Computed values

Task: estimate the G0W0@r2SCAN result for tetragonal BaO<sub>2</sub>.
Answer: bandgap calculated with G0W0 4.73 eV

Experiment gives KLaTiO4 (P4/nmm) a band gap of 4.09 eV (powder).
Q: What does G0W0@r2SCAN give for layered perovskite KLaTiO<sub>4</sub>?
A: The bandgap calculated with G0W0 is 4.71 eV.

Q: What does G0W0@r2SCAN give for Ga<sub>2</sub>MoO<sub>6</sub> (space group Pbcn)?
A: The bandgap calculated with G0W0 is 3.26 eV.